compound & symmetry & system & functional & result & measured \\
\hline
trigonal B$_{2}$PS & P-3m1 & - & r²SCAN & ion-clamped dielectric constant (r²SCAN) 6.38 & - \\
hexagonal Pt$_{3}$HgTl$_{2}$ & P6/mmm & - & r²SCAN+rVV10 & D$_{calc}$ 15.61 g/cc; cohesive energy 4.09 eV/atom; DOS at E$_{F}$ 0.382 per eV per atom & - \\
rhombohedral KLaCdO$_{3}$ & R3m & - & r²SCAN & conduction-band effective mass 0.46 m_0 & - \\
anti-CdI2-type Ti$_{2}$O & - & - & r²SCAN+rVV10 & D$_{calc}$ 5.14 g/cc; cohesive energy 6.25 eV/atom; DOS at E$_{F}$ 0.31 per eV per atom & density 5 g/cm³ (hexagonal, X-ray density) \\
Cs12Zr6AsF33 & P1 & - & r²SCAN & ε$_{∞}$ 2.62; lowest optical phonon frequency 23 cm-1; highest zone-centre vibrational frequency including the LO shift 568 cm-1; maximum principal value of the zirconium Born effective charge tensor 11.27 e; largest principal refractive index 1.75 & - \\
rutile RuO$_{2}$ & - & uniaxial strain ε = +0.5% along [110] & GGA-PBEsol & DOS near E$_{F}$ (about ±0.2 eV) 0.572 states/eV per atom; Drude plasma energy ħω_p averaged over directions 3.662 eV; ⟨ρλ⟩ (orientational average) 11.61 10⁻¹⁶ Ω m²; energy difference ΔE with respect to the unstrained lattice 0.381 meV atom⁻¹; uniaxial tensile stress (negative in compression) 2.232 GPa & unstrained RuO2 (P42/mnm): plasma energy 5.22 eV (Drude term of Drude-Lorentz fit, bulk) \\
Rb2Mn5O8 & C2 & - & r²SCAN & formation enthalpy -1.97 eV/atom & - \\
cubic Na$_{4}$Cl$_{3}$F & Pm-3m & - & HSE06@PBE & calculated energy band gap 6.88 eV & - \\
trigonal Pd$_{2}$In$_{3}$ & P-3m1 & - & PET-OMAD-S (machine-learned potential) & volume 19.6 Å^3/atom & - \\
hexagonal HfSiO$_{4}$ & P-6m2 & (10-10) biaxial strain, ε = +2% & r²SCAN & ε(0) 3.8 & unstrained HfSiO4 (I41/amd): static permittivity 9.71 (powder, LCR meter at 1 MHz) \\
tetragonal Pt$_{4}$Se$_{3}$Br$_{2}$ & I-4m2 & - & r²SCAN+rVV10 & D$_{calc}$ 9.44 g/cc; decomposition energy (negative if stable) 36 meV atom⁻¹; cohesive energy 4.28 eV/atom & - \\
tetragonal VNb$_{2}$CN$_{2}$ & I4/mmm & - & r²SCAN+D3(BJ)+SOC & DOS near E$_{F}$ (about ±0.2 eV) 0.480 states/eV per atom & - \\